DFT results

BiTaF8 (P21/m) | r2SCAN+rVV10 | elastic modulus c44: 15.2 GPa | elastic modulus c55: 20.6 GPa | elastic modulus c66: 11.7 GPa | elastic modulus c15: 2.6 GPa | elastic modulus c25: -4.3 GPa | elastic modulus c35: 0.5 GPa
Ho₂NiGe₆ (Amm2, No. 38) | DFT (r2SCAN) | energy of the highest-frequency phonon mode: 39 meV
Sr(H₂SO₄)(HSO₄)₂ (P1̄, No. 2) | r2SCAN+rVV10 | K_0: 24 GPa
YZr₂B₆ (P6/mmm, No. 191) | optB86b-vdW | volume per atom: 10.8 Å^3/atom
AlVO₃ (Pnma, No. 62) | r2SCAN+U | shear modulus: 133 GPa | Young's modulus (Y): 338 GPa | Poisson's ratio σ: 0.27 | D_calc: 4.71 g/cm^3 | bulk modulus (K): 240 GPa | universal anisotropy: 0.11
Cu3TaTe4 (P-43m), Te vacancy | r2SCAN+rVV10 with HSE06 band edges | emission linewidth at 300 K for electron capture by the +1 charge state: 0.36 eV
CoPd (Pmma) | DFT (r2SCAN) | μ_Co: 2.22 μ_B | μ_Pd: 0.35 μ_B [lab value: CoPd (alloy, Fm-3m): ordered moment 0.35 μB (for Pd, neutron diffuse scattering); CoPd (phase not stated): ordered moment 2 μB (for Co, neutron diffraction)]
ordered WSe₀.₅S₁.₅ (P6̄m2, No. 187) | r2SCAN and r2SCAN+rVV10 (remark: signs depend on the cell's orientation) | linear electro-optic coefficient r22: -0.08 pm/V